Simulation summary

crystal & space group & system & theory & remark & result & measured \\
\hline
Pt$_5$S$_3$Se$_6$Te & No. 156 & under biaxial strain of +2.25% in the (0001) plane, other dimensions fixed & r2SCAN+D3(BJ) & - & density of states within about 0.4 eV of the Fermi level 0.247 states/eV per atom; energy relative to the unstrained cell 14.85 meV/atom; mean in-plane stress, positive in tension 5.003 GPa & - \\
wurtzite beryllium telluride & - & (21-30) face, terminated by BeTe over BeTe & r2SCAN meta-GGA & - & outer atoms move out from slab middle (Be) -0.54 Å; outer atoms move out from slab middle (Te) 0.12 Å & - \\
Sr$_2$SbH & No. 129 & - & r2SCAN+rVV10 & - & energy above hull 0.0 meV/atom; cohesive energy 3.35 eV/atom; density 4.61 g/cm³; formation energy with spin-orbit coupling -1.094 eV/atom & - \\
Ir$_3$PuB$_2$ & No. 191 & (0001) in-plane biaxial strain of +2.4% & DFT (PBEsol) & - & magnetic moment 0.87 μB/atom & - \\
PbZnBa & No. 194 & - & r2SCAN + spin-orbit coupling & The undoped crystal's own electrons and holes change the coefficient by 10 μV/K or more up to 10²⁰ per cm³ at 300 K, up to 10²⁰ at 600 K and up to 10²¹ at 900 K, and the second set's often at heavier doping and lower temperature too. Those values, of which some even have their sign reversed, hang on the overlap, and on giving electrons and holes the same relaxation time. r2SCAN can close a real gap & undoped conductivity over relaxation time (a, 300 K) 34 ×10¹⁸ per Ω m s; undoped conductivity over relaxation time (a, 600 K) 36 ×10¹⁸ per Ω m s; undoped conductivity over relaxation time (a, 900 K) 41 ×10¹⁸ per Ω m s; undoped conductivity over relaxation time (c, 300 K) 14 ×10¹⁸ per Ω m s; undoped conductivity over relaxation time (c, 600 K) 15 ×10¹⁸ per Ω m s; undoped conductivity over relaxation time (c, 900 K) 16 ×10¹⁸ per Ω m s & - \\
C$_9$H$_7$AgBF$_4$N$_7$ & No. 11 & (101) face, terminated by 2 F over F, B, 4 H and 4 C, from the bulk band edges & r2SCAN+rVV10 & - & surface electron affinity 4.01 eV & - \\
Ag5Al7 & Pmm2 & - & r2SCAN meta-GGA & - & permittivity at 633 nm (ε1) -26; permittivity at 633 nm (ε2) 23 & - \\
Ga$_3$Ru$_2$Sr & No. 191 & - & DFT (PBEsol) & doubtful: two programs disagree under PBEsol & resistivity times mean free path, ρλ (in the basal plane) 26.07 10⁻¹⁶ Ω m² & - \\
PdPtCo$_2$Si$_2$ & No. 99 & uniaxial [110] strain of +0.75% & r2SCAN meta-GGA & - & density of states within about 0.2 eV of the Fermi level 0.687 states/eV per atom; energy relative to the unstrained cell 0.459 meV/atom; uniaxial stress, positive in tension 1.730 GPa & - \\
wurtzite InSb & P63mc & - & BLYP & - & volume 39.5 Å³/atom & InSb (F-43m): volume 33.98 Å³/atom (diffraction) \\
hexagonal GaYO$_3$ & No. 185 & temp. 600 K & r2SCAN meta-GGA & - & cubic forces at classical thermal displacements percent of harmonic 21; four phonon percent of heat carrying phonons scattering 7; tunnelling percent of conductivity 17 & - \\
La$_3$Ba$_4$F$_{17}$ & No. 1 & Ba-on-La antisite defect, Wyckoff site 1a, x = 0.34, y = 0.21, z = 0.91 & r2SCAN with HSE06 band edges & further charges may be stable; Its formation energy is below zero at every Fermi level, so either the crystal takes up this defect in bulk, or a competing phase that would limit it isn't listed & emission width at 300 K (electron capture at charge 0) 0.97 eV & - \\